RuRh₂Pt in No. 139; PET-OMat-S (machine-learned potential); single-crystal elastic constant C44 175.9 GPa; Poisson's ratio from the Hill-averaged bulk and shear moduli 0.263; speed of sound (longitudinal, polycrystalline) 5.602 km s⁻¹; polycrystalline transverse sound velocity 3.177 km s⁻¹; Debye temperature derived from elastic moduli 433.0 K
NbV₆Ru₅ in No. 65; r²SCAN; spin wave (SW) bandwidth WSW 267 meV
Sr₂Co₂Ge₂C in No. 12; r²SCAN; mean Bader atomic volume of strontium 18.6 Å³; mean Bader atomic volume of cobalt 15.0 Å³; mean Bader atomic volume of germanium 25.6 Å³; mean Bader atomic volume of carbon 14.7 Å³
Fe₄Ir₃Ga in No. 166; r²SCAN; magnetization M 1.77 μB per atom
CrFe₅Pt in No. 160, on the lattice of CrFe5Ni; SOGGA11; DOS within ~0.2 eV of EF 1.425 states/eV per atom; spin polarization near EF 1.85 %; largest on-site spin moment 0.706 μB
Nb₂Zn₃Ga in No. 166, Zr incorporated on the Nb sublattice, 1 in 8; r²SCAN; DOS within ~0.4 eV of EF 0.436 states/eV per atom
Al₂Se₃ in No. 9; HSE; computed electronic band gap 3.05 eV; vs experiment: band gap = 3.1 eV (α, monoclinic)
L10 VPt, at 600 K; r²SCAN (remark: metallic, and in good metals electrons carry most of the heat; by r2SCAN, their part is 56 W/(m K) at 300 K; the lattice part leaves out scattering by electrons, so may be too high); lattice thermal conductivity along the a axis within a single 100 nm grain 9.2 W/(m·K); b-axis lattice thermal conductivity of a single 100 nm grain 9.2 W/(m·K); lattice thermal conductivity along the c axis within a single 100 nm grain 2.6 W/(m·K)
ZnNi₂O₃(O₂) in No. 59; HSE; computed electronic band gap 0.00 eV
a-Ga₀.₆Be₀.₄O₀.₇₉N₀.₃₄/GaN stack; r2SCAN with hybrid band edges (remark: a learned potential made the glass); VBO (semiconductor relative to the insulator) 0.38 eV
n = 2 Ruddlesden–Popper Sr₃Ti₂O₇; r2SCAN+U; bulk modulus B 154 GPa
BaFe₂As₄O₁₄ in No. 15, on the lattice of BaFe2P4O14; HSE; computed electronic band gap 3.82 eV
Nb3Sb(PO4)6 in Pc; r2SCAN + spin-orbit coupling; valence-band spin splitting 0.00 meV; energy separation of the spin-split conduction bands 19 meV; conduction-band spin-splitting constant α 0.18 eV Å
FeCo₆ in No. 166; r²SCAN; density of states at the Fermi level 0.90 per eV per atom
Pd₁₅CuBeBi₇ in No. 1; r²SCAN; ΔEf -0.21 eV/atom
zinc-blende GaSb in F-43m, +2.4% shear strain between [001] and [110]; PET-MAD-S 1.6 (machine-learned potential) (remark: without LO-TO splitting); top zone-centre optical mode 224 cm⁻¹; vs experiment: unstrained GaSb (zinc blende, F-43m): highest zone-centre phonon = 225.6 cm⁻¹ (Raman scattering)
MgScO(BO₃) in No. 26; HSE; computed electronic band gap 5.29 eV
Ca3Ti2O7 in Cmc21; HSE; HSE06 lattice thermal conductivity in the a direction at 300 K from the phonon BTE 3.28 W/(m·K); κL along b at 300 K (BTE, HSE06) 3.58 W/(m·K); component of the lattice thermal conductivity tensor along c at 300 K (DFT-HSE06, BTE) 3.59 W/(m·K); phonon MFP at 50% of cumulative κL at 300 K from the HSE06 Boltzmann transport equation 16.8 nm; direction-averaged LTC in the isotopically pure limit at 300 K (phonon BTE at the HSE06 level) 3.49 W/(m·K); four-phonon scattering rate normalized to the total rate for heat-carrying phonons at 300 K (BTE at the HSE06 level) 8.6 %
KSrVO₄ in No. 19; r²SCAN; mean Bader atomic volume of potassium 18.4 Å³; mean Bader atomic volume of strontium 16.8 Å³; mean Bader atomic volume of vanadium 7.3 Å³; mean Bader atomic volume of oxygen 16.3 Å³
K₃Co₂F₇ in No. 5; r2SCAN+U and HSE06; second-order elastic constant C44 26.6 GPa; second-order elastic constant C55 23.5 GPa; second-order elastic constant C66 21.4 GPa; second-order elastic constant C15 5.0 GPa; second-order elastic constant C25 0.4 GPa; second-order elastic constant C35 -7.2 GPa
Y₅ZrZn₆ in No. 65; r²SCAN (remark: metallic, and in good metals electrons carry most of the heat); ratio of bulk modulus to shear modulus 1.89; compressional wave velocity 4.54 km s⁻¹; S-wave velocity VS 2.53 km s⁻¹; Debye sound velocity vD 2.81 km s⁻¹; Debye temperature 300 K; amorphous limit of the lattice thermal conductivity 0.68 W/(m·K)
SnSTe in No. 12; rVV10; lowest q = 0 optical phonon frequency ν_opt (minus sign if imaginary) 50.86 cm⁻¹
V5Cr3 in P4/mmm; r²SCAN; reflectivity (450 nm) 56 %; reflectivity (550 nm) 58 %; reflectivity (633 nm) 56 %; reflectivity (650 nm) 56 %
amorphous B60H33C7 at 1.481 g/cm³; r2SCAN+rVV10 (remark: a learned potential made the glass; the alloy has partly unmixed; this method failed its lab check; its conductivities tend to be low); thermal conductivity at 300 K from Allen-Feldman theory 0.589 W/(m·K); heat diffusivity at 300 K 0.294 mm²/s
SrCaYAgSe₄ in No. 10; GGA-PBEsol (remark: without LO-TO splitting); top zone-centre optical mode 230 cm⁻¹
hexagonal Re(0001) on trigonal SiO₂(011̄1); r2SCAN+rVV10 with HSE06 band edges (remark: this method failed a lab check: a barrier's change between two metals on one substrate); electron Schottky barrier 3.19 eV; hole Schottky barrier 4.68 eV
NaLiRuCl₆ in No. 163; r²SCAN; energy above the ground-state hull 15 meV/atom; cohesive energy 3.19 eV/atom; density 2.76 g/cm3
In₃AlAs₂SbP in No. 8; mBEEF; hole effective mass (harmonic mean over directions) 0.125 m_0; excess enthalpy over a mechanical mixture of Cmm2 In₃AlAs₂Sb₂ and Cmm2 In₃AlAs₂P₂ 17.68 meV/atom
CoRh₂TiO₆ in No. 146; r2SCAN+U and HSE06; second-order elastic constant C15 1.6 GPa
Sn₃Se₄(201̄) surface in No. 12, terminated by Se over Sn; r2SCAN+rVV10; mean in-plane tensile surface stress 0.1 N/m
VCrPt2 in Cmmm; r²SCAN; average V Bader charge 1.13 e; average Cr Bader charge 0.93 e; average Pt Bader charge -1.03 e
Ag2AsPSe4 in P1; r2SCAN+rVV10; V/N 25.6 Å3/atom